{"formula": "PdB2O4", "sg": "I-42d", "case": "beryllium on the boron site (Be_{B}), Wyckoff position 8d at (1.0, 0.25, 0.12)", "xc": "r2SCAN with HSE06 band edges", "remark": "further charges may be stable", "acceptor level (-1/0) above E_v [eV]": 0.85, "acceptor level (-1/0) below E_c [eV]": 2.08}
{"formula": "stillwellite-type barium borophosphate", "case": "germanium on the boron site (Ge_{B})", "xc": "r2SCAN with HSE06 band edges", "remark": "further charges may be stable", "ZPL (h⁺ capture at q = 0) [eV]": 3.85, "Franck–Condon relaxation energy on hole trapping by the 0 charge state [eV]": 2.59, "mean phonon energy of the q → q + 1 hole-capture transition with q = 0 [meV]": 50, "lower bound on the electron–phonon coupling strength (Huang–Rhys S) for hole capture at defect charge 0": 52.1}
{"formula": "Ga0.5625Al0.4375Sb/AlSb0.9375As0.0625 heterojunction, coherently strained to (001)-oriented GaSb", "xc": "HSE06 + spin-orbit coupling", "E_c(AlSb0.9375As0.0625) - E_c(Ga0.5625Al0.4375Sb) [eV]": 0.087, "E_v(Ga0.5625Al0.4375Sb) - E_v(AlSb0.9375As0.0625) [eV]": 0.295, "theoretical E_g(Ga0.5625Al0.4375Sb) [eV]": 1.120, "theoretical E_g(AlSb0.9375As0.0625) [eV]": 1.502}
{"formula": "C14H14F3NO3", "sg": "P-1", "xc": "r2SCAN+rVV10", "Bader partial charge averaged over C sites [e]": 0.39, "Bader partial charge averaged over H sites [e]": 0.11, "Bader partial charge averaged over O sites [e]": -1.22, "Bader partial charge averaged over N sites [e]": -1.30, "Bader partial charge averaged over F sites [e]": -0.68}
{"formula": "palladium monoselenide", "sg": "P63mc", "xc": "HSE06", "theoretical band gap [eV]": 0.00, "experiment": "PdSe (P42/m): band gap 0.2 eV (thermal gap)"}
{"formula": "Ir5Pt(101) slab", "sg": "P4/mmm", "case": "t_film = 10.6 Å", "xc": "PBEsol", "average DOS within approximately ±0.2 eV of the Fermi level [states/eV per atom]": 1.095}
{"formula": "In2Te3S2", "sg": "C2/m", "xc": "r2SCAN+rVV10", "atomic volume [Å³ per atom]": 30.3}
{"formula": "2H-aluminium nitride", "case": "carbon on the nitrogen site adjacent to hydrogen at an interstitial site (C_{N}–H_{i})", "xc": "HSE06", "remark": "C_N–H_i(+4) may not be converged; shallow levels aren't counted", "highest stable charge state q_max [e]": 4}
{"formula": "AuSn(0001) (P63/mmc) deposited on CuAlS2(110) (I-42d)", "xc": "r2SCAN+rVV10 with HSE06 band edges", "remark": "this method failed a lab check: a barrier's change between two metals on one substrate", "n-type barrier height [eV]": 1.96, "p-type barrier height [eV]": 1.18}
{"formula": "AgMg2InTe4", "sg": "I-42m", "case": "Sn on In's site", "xc": "r2SCAN+rVV10 with HSE06 band edges", "FWHM at 300 K of the luminescence from hole capture by a centre of charge 0 [eV]": 0.28}
{"formula": "amorphous Si60Mg40 oxynitride with 51% N", "xc": "r2SCAN with HSE06's shift", "remark": "a learned potential made the glass", "theoretical E_Tauc [eV]": 4.704, "n(633 nm)": 1.818}
{"formula": "ilmenite-type NiMnO3(01-12) slab", "case": "terminated by O over O and Ni, from the bulk band edges", "xc": "HSE06", "valence band maximum below the vacuum level [eV]": 7.29}
{"formula": "Fr2PdH6", "sg": "Fm-3m", "case": "pressurized to 2 GPa", "xc": "PBEsol", "wavenumber of the lowest-lying optical phonon at the Brillouin zone centre (negative if imaginary) [cm⁻¹]": 52.18, "mean high-frequency relative permittivity": 3.275, "directionally averaged long-wavelength refractive index": 1.810, "optical birefringence (extraordinary minus ordinary)": 0.000}
{"formula": "LiSr2InB4O10", "sg": "P21/c", "xc": "r2SCAN", "atomic volume [Å³ per atom]": 11.3, "experiment": "volume 11.30 Å³/atom (diffraction)"}
{"formula": "SnSH2", "sg": "Cm", "xc": "rVV10", "remark": "doubtful", "wavenumber of the lowest-lying optical phonon at the Brillouin zone centre (negative if imaginary) [cm⁻¹]": 77.77}
{"formula": "Ce2ScI6", "sg": "C2/m", "xc": "r2SCAN+rVV10", "closest Sc–I contact distance [Å]": 2.97, "closest Ce–I contact distance [Å]": 3.22}